Formula & Space group & System & Functional & Remark & Result & experiment \\
\hline
In9Au2Ba3 & Immm & - & r2SCAN & - & number of 5p electrons per barium atom in filled states 5.9; barium 5p band centre (filled states only, Fermi level at zero) -13.81 eV; number of 5d electrons per gold atom in filled states 9.7; gold 5d band centre (filled states only, Fermi level at zero) -4.48 eV; number of 5s electrons per indium atom in filled states 1.2; indium 5s band centre (filled states only, Fermi level at zero) -5.48 eV & - \\
NbAg4Zn5 & P4/mmm & - & r2SCAN & - & plasma frequency ωp 6.49 eV; Fermi-surface rms average of vF 9.26 ×10⁵ m/s; ρλ 11.4 ×10⁻¹⁶ Ω m²; lowest plasma frequency ωp 5.56 eV; Drude plasma energy (maximum over directions) 6.90 eV; figure of merit ρλ along the optimal transport axis 10.3 ×10⁻¹⁶ Ω m² & - \\
2H-LaBr2 & P63/mmc & - & the RPA on parting layers (on PBEsol's orbitals, with r²SCAN+rVV10's spacing and relaxation) & - & RPA exfoliation energy 10.7 meV/Å² & - \\
Pt4Rh4W & I4/mmm & (0 0 1) face, 3.9 Å film & LDA & doubtful: it includes the strain energy of another functional's geometry & surface energy γ 3.10 J/m2 & - \\
LaV2Ge2 & I4/mmm & - & r2SCAN & - & La 5d partial density of states at the Fermi level per eV per La atom 0.76; La 4f partial density of states at the Fermi level per eV per La atom 0.043; V 3d partial density of states at the Fermi level per eV per V atom 0.95; Ge 4s partial density of states at the Fermi level per eV per Ge atom 0.005; Ge 4p partial density of states at the Fermi level per eV per Ge atom 0.090 & - \\
TiZrEuSrO6 & F-43m & - & r2SCAN & - & μ_0M_s 0.63 T; degree of spin polarisation at the Fermi energy 89 % & - \\
Mo2SnS5Se & Cm & -1% biaxial strain in the (001) plane & rVV10 & - & energy difference ΔE with respect to the unstrained lattice 1.245 meV per atom; average in-plane stress (tensile positive) -0.965 GPa & - \\
Y3SbSe2 & P-3m1 & - & r²SCAN+rVV10 & - & EFG tensor eigenvalue Vzz for Sb 2.44 ×10²¹ V/m²; EFG asymmetry (Sb) 0.00; Sb quadrupolar coupling constant CQ (absolute value) 32.1 MHz; frequency of the uppermost Sb NQR line 9.62 MHz; EFG tensor eigenvalue Vzz for Se -2.24 ×10²¹ V/m²; EFG asymmetry (Se) 0.00 & - \\
monoclinic perovskite ScBiO3 & - & electron transport & r²SCAN+SOC & - & maximum PF/τ at 600 K 9.6 ×10¹⁰ W/(m K² s); maximum PF/τ at 900 K 18 ×10¹⁰ W/(m K² s) & - \\
OsSr2RbO5 & Immm & - & r2SCAN & - & E_hull 0.0 meV per atom; E_coh 5.17 eV/atom; density 6.34 g cm⁻³; ΔEf with SOC -2.208 eV/atom & - \\
CaRuO4 & I41/amd & -1% biaxial strain in the (001) plane & PBEsol+DMFT & - & maximum long-time d-shell magnetic moment in the paramagnetic phase 1.252 μ_B; maximum equal-time d-shell moment 1.943 μ_B & - \\
Ba6SbS4 & Cmcm & - & r²SCAN+rVV10 & - & EFG tensor eigenvalue Vzz for Sb -13.2 ×10²¹ V/m²; EFG asymmetry (Sb) 0.43; Sb quadrupolar coupling constant CQ (absolute value) 174 MHz; frequency of the uppermost Sb NQR line 50.4 MHz & - \\
R-3c InF3(01-12) on Imma Zn2SnO4(011) [spinel (111)] & - & - & r²SCAN+rVV10 & - & work of separation 1.95 J/m2; minimum interfacial distance 1.97 Å; dipole-induced potential shift at the interface 0.33 eV & - \\
FeNbSb & F-43m & -1% biaxial strain in the (001) plane & r2SCAN & - & minimum optical phonon frequency ω_min at the Γ point (imaginary modes negative) 203.9 1/cm; mean κ_lat (T = 300 K) 32.17 W/(m K); in-plane (⊥ c) lattice thermal conductivity at 300 K 32.67 W/(m K); lattice thermal conductivity κL along c at 300 K 31.17 W/(m K); isotropic average of the lattice thermal conductivity tensor at 300 K in the absence of isotopic disorder 32.52 W/(m K) & unstrained FeNbSb (F-43m): thermal conductivity = 14 W/(m K) (polycrystal, 295 K, laser flash), thermal conductivity = 17 W/(m K) (polycrystal, 295 K) \\
CsP & P212121 & - & r²SCAN+rVV10 & - & splitting of the top two valence bands 0.03 eV & - \\
AgTaCl6 & R-3 & - & r2SCAN & - & effective mass of electrons 1.41 mₑ & - \\
C4H6S4 & P21/c & - & r²SCAN+rVV10 & - & rigidity modulus 6.3 GPa; Young's modulus E 16.4 GPa; Poisson's ratio 0.29; density 1.73 g cm⁻³; bulk modulus under hydrostatic loading 12.7 GPa; universal anisotropy 3.0 & - \\
PNO & Cc & - & PBEsol & - & volume per atom 12.7 Å3/atom & - \\
Al7Ag4 & P1 & - & r2SCAN & - & second-order elastic constant C45 10.5 GPa; second-order elastic constant C46 11.1 GPa; second-order elastic constant C56 -1.0 GPa & - \\
ZrCr2SiC4 & P3m1 & - & r2SCAN & - & minimum optical phonon frequency ω_min at the Γ point (imaginary modes negative) 91.19 1/cm & - \\
Ti3Ta3B4 & Amm2 & - & r2SCAN & - & avg. Bader vol. (Ti) 10.0 Å^3; avg. Bader vol. (Ta) 14.6 Å^3; avg. Bader vol. (B) 11.7 Å^3 & - \\
AsTeF & P-1 & - & r²SCAN+rVV10 & - & density 5.30 g cm⁻³; energy above the convex hull of competing phases 17 meV per atom; E_coh 3.16 eV/atom & - \\
Fe6Y2Sr4O15 & Fmm2 & - & r²SCAN+U shifted to the HSE06 gap & - & computed blueshift of the absorption onset from the bandgap 0.10 eV; direct-transition absorption onset at α = 10 × 10⁴ cm⁻¹ 2.45 eV; direct optical absorption coefficient α at λ = 589 nm 4.2 per μm; theoretical maximum power conversion efficiency of a 0.5 μm thick solar cell from direct absorption 27.9 % & - \\
RhMoTaTi & F-43m & - & r2SCAN & - & electronic density of states N(EF) with SO coupling 0.34 per eV per atom & - \\
SiTeSe & P21/m & - & rev-vdW-DF2 & - & computed VBM–CBM gap 0.00 eV & - \\
TaV2C2 & R-3m & - & r2SCAN & - & reflectance at 450 nm 52 %; reflectance at 550 nm 54 %; reflectance at 633 nm 54 %; reflectance at 650 nm 55 % & - \\
Fm-3m Ag(110) on P-1 Te3SeO8(001) & - & - & r²SCAN+rVV10 & - & minimum interfacial distance 2.41 Å; dipole-induced potential shift at the interface 0.640 eV & - \\
a-Hf0.57La0.43OxNy (N/(N+O) = 0.28) & - & - & r²SCAN+rVV10 & a learned potential made the glass; this method failed its lab check; its conductivities tend to be low & Allen-Feldman thermal conductivity at 600 K 0.816 W/(m K) & - \\
ScYCTe & P63mc & - & HSE06 & - & computed band gap with SOC 0.00 eV & - \\
YAsO4 & I41/a & on the lattice of ScAsO4 & G0W0+BSE & - & ground-state direct-exciton binding energy 0.956 eV; optical gap (lowest bright exciton) 7.451 eV; index of refraction at 589 nm (excitons included) 1.888 & - \\
Ta2C & P-31m & (11-21) face & r2SCAN & - & surface energy γ 2.93 J/m2 & - \\
Zn4IrRh3 & P4/mmm & - & r2SCAN & - & bulk modulus B 204 GPa & - \\